Compound	Space group	Case	Functional	Volume [Å³ per atom]	experiment
Hf3Co2Cu3	P-62m	-	MS-B86bl	15.1	-
monoclinic Co3Ni3Ge2Si4	#6	-	PET-OMAD-S (machine-learned potential)	11.6	-
tetragonal Hf2Pd2Cu2InGa	#115	-	DFT-r2SCAN	16.1	-
TiMnAu6	P4/mmm	-	MACE-MPA-0 (machine-learned potential)	17.7	-
Tl3PaF7	Cm	-	DFT-r2SCAN	20.5	-
La6InSn2	P-62m	-	DFT-r2SCAN	34.0	-
coloradoite (HgTe)	-	-	HSE06+D3	33.5	volume 33.70 Å³/atom (diffraction)
tetragonal Zn8Sb	#139	-	DFT-r2SCAN	16.1	-
tetragonal TiAlSb	#139	-	DFT-r2SCAN	19.5	-
orthorhombic SrV6O11	#63	-	r²SCAN+U	10.6	SrV6O11 (P63/mmc): volume 10.70 Å³/atom (diffraction)
rhombohedral SnH	#166	-	DFT (LDA)	18.0	-
monoclinic HfW4S10	#12	-	r²SCAN+rVV10	19.2	-
hexagonal NiAu3	#194	-	DFT-PBEsol	15.4	-
orthorhombic Na4AgAsSe	#74	-	DFT-r2SCAN	24.1	-
monoclinic Ge7P16Se7	#6	-	r²SCAN+rVV10	22.0	-
tetragonal WFe2Pt9	#123	-	DFT-r2SCAN	14.9	-
Ti2Cd	I4/mmm	-	DFT-r2SCAN	18.2	volume 18.36 Å³/atom (diffraction)
rhombohedral RbSnAs	#160	-	DFT-HSE06	34.0	-
orthorhombic YMg3Cu	#65	-	DFT-r2SCAN	21.8	-
hexagonal Ba2PdCuSb2	#187	-	r²SCAN+rVV10	29.3	-
tetragonal BaSb2O6	#123	(001)-plane biaxial strain: +1%	DFT-HSE06	14.0	unstrained BaSb2O6 (P-31m): volume 15.59 Å³/atom (294 K, diffraction)
triclinic Ca2CrN3	#2	-	MACE-MPA-0 (machine-learned potential)	13.8	volume 13.78 Å³/atom (173 K, diffraction)
tetragonal KIF	#139	-	DFT-r2SCAN	27.8	-
cadmoselite (CdSe)	-	external pressure of 8 GPa	DFT (LDA)	24.4	CdSe (P63mc) at ambient pressure: volume 28.05 Å³/atom (diffraction)